Simulation summary

r2SCAN predicts that monoclinic Ca1 F5 Sc1 (space group C2/c) has a hole effective mass at 5° from the normal to the bc plane of 5.0 m_e, a hole effective mass along b of 6.8 m_e and a hole effective mass at 5 degrees from the crystallographic c direction of 22 m_e.
vdW-DF3-opt2 predicts that CsCl-type rhodium aluminide has a formation energy from the elements of -1.08 eV atom⁻¹. Experimentally, RhAl (Pm-3m) has a formation enthalpy of -212.7 kJ/mol (powder, direct synthesis calorimetry).
r2SCAN gives tetragonal Ag2 B2 Pt5 Zn1 (space group P4/mbm) a principal component of the electric field gradient at the silver site of -1.91 ×10²¹ V/m², a principal component of the electric field gradient at the zinc site of 1.42 ×10²¹ V/m², a (Vxx − Vyy)/Vzz at the Zn site of 0.00, a size of the Zn NMR quadrupolar coupling CQ of 4.18 MHz and a maximum zinc nuclear quadrupole resonance (NQR) frequency of 1.26 MHz.
r2SCAN predicts that orthorhombic Nd2 Pb1 Zn5 (space group Cmcm) has an occupation n_6p per Pb atom of 3.4 and a lead 6p band centre (filled states only, Fermi level at zero) of -2.15 eV.
r2SCAN+rVV10 gives P63/mmc Ru(0001) on F-43m YPtSb(110) (remark: this method failed a lab check: work of separation) a W_sep of 3.04 J/m².
r2SCAN+U gives monoclinic Bi1 O12 Tb1 V2 W2 (space group Pc) (temperature: 300) (remark: without scattering by spins) a maximum directional κL at room temperature from the r2SCAN+U phonon Boltzmann transport equation of 4.30 W/(m K), a r2SCAN+U BTE mean phonon thermal conductivity at room temperature neglecting phonon-isotope scattering of 3.37 W/(m K), a κph,a (300 K, r2SCAN+U BTE) of 4.30 W/(m K), a lattice contribution to the thermal conductivity along b at room temperature (Peierls–Boltzmann equation, r2SCAN with a Hubbard U correction) of 2.61 W/(m K) and a κph ∥ c (300 K, BTE, r2SCAN with Hubbard U) of 3.20 W/(m K).
PBEsol gives the point defect Mn_Fe in monoclinic Ca1 Fe1 O5 Sb1 (space group C2/c) (1 in 4) an energy of substitution of -0.51 eV.
PBEsol gives rhombohedral As6 Ba1 Ca8 (space group R3̄) an effective mass of electrons of 0.69 m_e.
WC gives orthorhombic Al1 As1 Ga1 P1 (space group Pmm2) (+2.25% biaxial strain in the (100) plane, other dimensions held) a theoretical Eg of 0.97 eV.
r2SCAN predicts that tetragonal Al4 Ni1 Pt1 (space group P4/mmm) has a V/N of 16.1 Å3/atom.
PBEsol+DMFT at 600 K with a fixed double counting predicts that orthorhombic Al8 Fe7 (space group Cmmm) (double counting: fixed, bands: pbesol, kelvin: 600) has a magnetic-ion character at the poorer band edge in DMFT, set to 0 if gapless or if a wide band determines the gap of 0.00 %.
r2SCAN gives tetragonal B1 Mg2 Pd2 Pt4 (space group I4/mmm) a lattice constant a of 5.652 Å, a cell length c of 8.237 Å, a density of 13.29 g/cc and an average nearest-neighbour interatomic distance of 2.243 Å.